{"formula": "hexagonal Mo2PH", "sg": "P6_3/mmc, no. 194", "xc": "DFT (r2SCAN)", "volume per atom [Å^3/atom]": 11.5}
{"formula": "antifluorite Rb2Te", "sg": "Fm-3m, no. 225", "xc": "SevenNet-l3i5 (machine-learned potential)", "volume per atom [Å^3/atom]": 53.1}
{"formula": "orthorhombic TeO2", "sg": "Pnma, no. 62", "expt.": "TeO2 (P41212): volume = 14.70 Å³/atom (diffraction)", "xc": "r²SCAN+D4", "volume per atom [Å^3/atom]": 14.4}
{"formula": "Zn2(NH3)H(BH4)2(NH2)", "sg": "P1", "xc": "DFT-PBE", "volume per atom [Å^3/atom]": 12.2}
{"formula": "tetragonal gallium tantalum oxide (GaTaO4)", "sg": "I4_1md, no. 109", "xc": "HSEsol", "volume per atom [Å^3/atom]": 10.6}
{"formula": "rhombohedral CdCN2", "sg": "R-3m, no. 166", "expt.": "volume = 13.10 Å³/atom (diffraction)", "xc": "DFT (r2SCAN)", "volume per atom [Å^3/atom]": 13.3}
{"formula": "trigonal SrGaSiH", "sg": "P3m1, no. 156", "expt.": "volume = 19.00 Å³/atom (diffraction)", "xc": "PET-OMAD-S (machine-learned potential)", "volume per atom [Å^3/atom]": 18.0}
{"formula": "cubic intermetallic LiSrBi", "sg": "F-43m, no. 216", "xc": "r²SCAN+rVV10", "volume per atom [Å^3/atom]": 35.1}
{"formula": "cubic intermetallic UTcRuGa", "sg": "F-43m, no. 216", "xc": "DFT-PBE", "volume per atom [Å^3/atom]": 16.9}
{"formula": "tetragonal copper iron sulfide (Cu2FeS4)", "sg": "P-42m, no. 111", "xc": "DFT-PBE", "volume per atom [Å^3/atom]": 22.9}
{"formula": "orthorhombic Al4O5F2", "sg": "Amm2, no. 38", "xc": "DFT-PBE", "volume per atom [Å^3/atom]": 10.6}
{"formula": "trigonal intermetallic CuRh", "sg": "P-3m1, no. 164", "xc": "DFT (r2SCAN)", "volume per atom [Å^3/atom]": 12.8}
{"formula": "monoclinic LaLuO2F2", "sg": "P2_1, no. 4", "xc": "hybrid DFT (HSE06)", "volume per atom [Å^3/atom]": 15.2}
{"formula": "rhombohedral lithium barium cadmium phosphide (Li3BaCd2P3)", "sg": "R3m, no. 160", "xc": "r²SCAN+rVV10", "volume per atom [Å^3/atom]": 20.1}
{"formula": "B20 PtAl", "sg": "P2_13, no. 198", "xc": "optB86b-vdW", "volume per atom [Å^3/atom]": 14.7}
{"formula": "Ag2TaNbO6", "sg": "R3", "xc": "DFT (r2SCAN)", "volume per atom [Å^3/atom]": 12.2}
{"formula": "rhombohedral lithium copper chloride (Li4CuCl5)", "sg": "R3m, no. 160", "xc": "r²SCAN+rVV10", "volume per atom [Å^3/atom]": 19.7}
{"formula": "monoclinic lead mercury iodide (PbHgI4)", "sg": "C2/m, no. 12", "xc": "rev-vdW-DF2", "volume per atom [Å^3/atom]": 39.6}
{"formula": "orthorhombic NbVW2Ge4Si4", "sg": "Pmma, no. 51", "case": "m/n superlattice, m = 2, n = 2", "xc": "DFT-PBE", "volume per atom [Å^3/atom]": 14.6}
{"formula": "cubic intermetallic PtIn2", "sg": "Fm-3m, no. 225", "expt.": "volume = 21.37 Å³/atom (diffraction)", "xc": "DFT (r2SCAN)", "volume per atom [Å^3/atom]": 21.9}
{"formula": "alpha-GaGeTe", "xc": "DFT (r2SCAN)", "volume per atom [Å^3/atom]": 28.7}
{"formula": "CsAg4Sb2", "sg": "Cmmm", "xc": "DFT (r2SCAN)", "volume per atom [Å^3/atom]": 28.6}
{"formula": "orthorhombic rubidium palladium sulfide (Rb2PdS2)", "sg": "Immm, no. 71", "xc": "r²SCAN+rVV10", "volume per atom [Å^3/atom]": 25.9}
{"formula": "tetragonal potassium lithium indium arsenide (KLi2In2As3)", "sg": "P-4m2, no. 115", "xc": "DFT (r2SCAN)", "volume per atom [Å^3/atom]": 24.7}